Simulation summary

formula	symmetry	method	remark	result	experiment
zirconium telluride (ZrTe<sub>3</sub>)	P2<sub>1</sub>/m, no. 11	r2SCAN+rVV10	-	average volume per atom 29.5 Å^3/atom	volume = 28.95 Å³/atom (293 K, diffraction)
intermetallic BaCuZn<sub>2</sub>	Cmcm, no. 63	DFT-r2SCAN	-	bulk modulus K 46 GPa	-
C<sub>14</sub>H<sub>16</sub>N<sub>2</sub>S	P-1, no. 2	r2SCAN+rVV10	-	C<sub>45</sub> -0.8 GPa; C<sub>46</sub> 2.3 GPa; C<sub>56</sub> -2.3 GPa	-
intermetallic HfFeRhAl	F-43m, no. 216	DFT-r2SCAN	-	electron effective mass 0.93 m0	-
Cs<sub>3</sub>SbTe<sub>4</sub>	I-43m, no. 217	r2SCAN+rVV10	-	EFG V<sub>zz</sub> (Cs) -9.81 ×10²¹ V/m²; EFG asymmetry parameter η at the Cs site 0.00; magnitude of e²qQ/h at the Cs site 0.813 MHz; highest ν<sub>NQR</sub>(Cs) 0.174 MHz; EFG V<sub>zz</sub> (Sb) 0.00 ×10²¹ V/m²; EFG V<sub>zz</sub> (Te) 78.1 ×10²¹ V/m²	-
intermetallic WCo<sub>2</sub>Ni	I4/mmm, no. 139	DFT-r2SCAN	-	average W Bader charge 0.69 e; average Co Bader charge -0.20 e; average Ni Bader charge -0.29 e	-
CaMg4Au5	P4/mmm	DFT-r2SCAN	-	bulk modulus K 83 GPa	-
Y3Pd2Sn4	C2/m	DFT-r2SCAN	metallic, and in good metals electrons carry most of the heat	ratio of bulk to shear moduli (K/G) 2.23; longitudinal wave velocity 3.96 km s⁻¹; transverse elastic wave velocity v<sub>t</sub> 2.10 km s⁻¹; v<sub>m</sub> 2.35 km s⁻¹; Debye temperature θ<sub>D</sub> 242 K; minimum lattice thermal conductivity κ<sub>min</sub> 0.55 W/(m·K)	-